Simulation summary

* orthorhombic BaAgGe (Imm2, #44): r2SCAN bulk modulus 44 GPa
* BaSrAs2 (P-62m): r2SCAN+rVV10 bulk modulus 41 GPa
* trigonal Hf$_2$Ti$_2$C (P$\bar{3}$m1, #164): MACE-MPA-0 (machine-learned potential) bulk modulus 119 GPa
* rhombohedral PbSnSSe (R3m, #160): LDA bulk modulus 61 GPa
* PrVO3 (P21/c): r2SCAN+U bulk modulus 183 GPa
* tetragonal Sr$_4$Bi$_2$O (I4mm, #107): MACE-MPA-0 (machine-learned potential) (remark: doubtful) bulk modulus 40 GPa
* orthorhombic PrYO$_3$ (Pnma, #62): r2SCAN+U bulk modulus 146 GPa
* rhombohedral SrScS$_2$ (R$\bar{3}$m, #166): HSE12s bulk modulus 79 GPa
* cubic caesium hafnium iodide (Fm$\bar{3}$m, #225): r2SCAN+rVV10 bulk modulus 14 GPa
* triclinic Y$_4$TiF$_{16}$ (P$\bar{1}$, #2): r2SCAN+rVV10 bulk modulus 39 GPa
* cubic BaInO$_3$ (Pm$\bar{3}$m, #221): r2SCAN bulk modulus 118 GPa
* tetragonal LaNiPdSbAs (P4/nmm, #129): r2SCAN bulk modulus 111 GPa
* orthorhombic V$_6$WMo$_5$ (Immm, #71): r2SCAN bulk modulus 240 GPa
* rhombohedral Y$_3$Mg$_8$ (R$\bar{3}$m, #166): r2SCAN bulk modulus 42 GPa
* monoclinic Au$_5$Ni$_4$ (C2/m, #12): PET-OMat-S (machine-learned potential) bulk modulus 159 GPa
* orthorhombic ScTaIr2Sb2 (#31): r2SCAN bulk modulus 162 GPa
* EuIrGe3 (I4mm): PBEsol, Reuss's bound at 300 K, on the crystal relaxed again in that bulk modulus 101 GPa; vs measured: bulk modulus = 101.4 GPa (powder, synchrotron XRD in neon)
* rhombohedral Mn$_4$Co$_8$Ga$_3$As (R$\bar{3}$m, #166): r2SCAN bulk modulus 198 GPa
* orthorhombic Tb$_2$FeC$_4$ (Ibam, #72): r2SCAN bulk modulus 152 GPa
* tetragonal HfNb$_4$C$_4$N (I4/mmm, #139): r2SCAN bulk modulus 297 GPa
* hexagonal Ba$_2$AgAuSb$_2$ (P$\bar{6}$m2, #187): r2SCAN+rVV10 bulk modulus 50 GPa
* MgPd5Ag4 (P4/mmm): r2SCAN bulk modulus 130 GPa
* monoclinic C$_{10}$H$_4$F$_2$ (P2$_1$/c, #14): r2SCAN+rVV10 bulk modulus 12 GPa
* tetragonal GaAlSb$_2$ (P$\bar{4}$m2, #115): r2SCAN bulk modulus 55 GPa
* tetragonal Ca$_3$Sn$_2$N$_2$ (I4/mmm, #139): r2SCAN bulk modulus 67 GPa
* LiHf2TaN4 (P4/mmm): r2SCAN bulk modulus 278 GPa
* orthorhombic YFe$_5$CoNi$_3$Si$_4$ (Ima2, #46): r2SCAN bulk modulus 157 GPa
* superfluorous phase B (Mg$_{10}$Si$_3$O$_{14}$F$_4$): r2SCAN bulk modulus 153 GPa
* NiCo4S8 (F-43m): r2SCAN bulk modulus 75 GPa
* NbWMoTe6 (P3m1): rVV10 bulk modulus 40 GPa
* Y2Au2SO3 (Pm): PBEsol bulk modulus 62 GPa
* hexagonal Y$_3$Mg$_3$IrCuAl (P$\bar{6}$, #174): r2SCAN bulk modulus 66 GPa